First-principles data

Formula & Space group & Case & Theory & Remark & ω$_{max}$(Γ) [cm-1] & experimental value \\
\hline
4H-Ge & - & - & MACE-MPA-0 (machine-learned potential) & without LO-TO splitting & 275 & Ge (diamond type, Fd-3m): highest zone-centre phonon 301 cm⁻¹ (Raman scattering) \\
BaO & P4$_{2}$/mnm & - & WC & without LO-TO splitting & 377 & BaO (Fm-3m): highest zone-centre phonon 146 cm⁻¹ (infrared TO mode) \\
Sr$_{2}$PdCu & R3m & -3% biaxial strain in the (11-20) plane, other dimensions held & CHGNet 0.3.0 (machine-learned potential) & without LO-TO splitting & 167 & - \\
sanmartinite (ZnWO$_{4}$) & - & +1.2% uniaxial strain along [001] & PBEsol & without LO-TO splitting & 879 & unstrained ZnWO4 (P2/c): highest zone-centre phonon 906 cm⁻¹ (Raman spectroscopy) \\